thallium silver manganese chloride TlAg2MnCl6 in P1, no. 1
functional: DFT-HSE06
calculated single-spin-channel band gap: 4.40 eV

CsRb2BaBi4O12 in P4/mmm, no. 123
functional: r2SCAN+rVV10
ρ_calc: 7.90 g/cc
formation energy ΔEcp relative to the most competing phases: 16 meV atom⁻¹
energy of cohesion: 3.95 eV atom⁻¹
density of states at the Fermi level: 0.05 per eV per atom

LuSi2TaO8 in I-4m2, no. 119
functional: DFT-r2SCAN
remark: without LO-TO splitting
highest optical phonon frequency at Γ: 1072 1/cm

strontium palladium copper silicide Sr2Pd3CuSi2 in P3m1, no. 156
functional: DFT-r2SCAN
bulk modulus B0: 74 GPa

WVS3Se in P3m1, +0.5% biaxial strain in the (0001) plane
functional: r2SCAN+D3(BJ)
total magnetic moment per atom: 0.15 μB/atom

F-43m GaP(100) on F-43m CuCl(100), fit 2
functional: r2SCAN+rVV10
minimum distance across the interface: 2.16 Å

barium erbium neptunium oxide Ba3ErNp2O9 in Cm, no. 8
functional: DFT-r2SCAN
remark: 4f levels left out
energy above the ground-state hull: 15 meV atom⁻¹
ρ_calc: 7.98 g/cc
net magnetic moment excluding 4f moments: 0.00 μB per formula unit

sphalerite (ZnS)
functional: r2SCAN+rVV10
V/N: 19.4 Å³ per atom
experiment: volume 19.84 Å³/atom (diffraction)

cesium lithium thorium fluoride CsLiThF6 in P312, no. 149
functional: DFT-r2SCAN
conduction-band density-of-states effective mass: 0.71 m_e
effective density of states in the conduction band at 300 K: 1.5e+19 cm⁻³
gap to the next-higher conduction band: 0.43 eV
effective mass of holes: 5.9 m_e
valence band DOS mass: 7.7 m_e
valence-band effective DOS at 300 K: 5.3e+20 cm⁻³

tetragonal IrO2 (110) on top of cubic HfN (100)
functional: r2SCAN+rVV10
W_sep: 4.53 J m-2
minimum interfacial distance: 2.10 Å
work function difference (IrO2 minus HfN): 3.90 eV

Zr2CN in R-3m
functional: DFT-r2SCAN
remark: metallic, and in good metals electrons carry most of the heat
Wiedemann–Franz electronic thermal conductivity at 300 K: 58 W m-1 K-1
bulk modulus divided by modulus of rigidity: 1.37
vl: 8.42 km s⁻¹
vt: 5.12 km s⁻¹
average sound speed v_avg: 5.66 km s⁻¹
Debye characteristic temperature: 724 K
κph,min: 1.9 W m-1 K-1

V2Ru in P-3m1, on the lattice of Ta2Ru
functional: DFT-r2SCAN
mean distance to the closest neighbouring atom: 2.733 Å
avg. NN distance at the V site (8 neighbors): 2.765 Å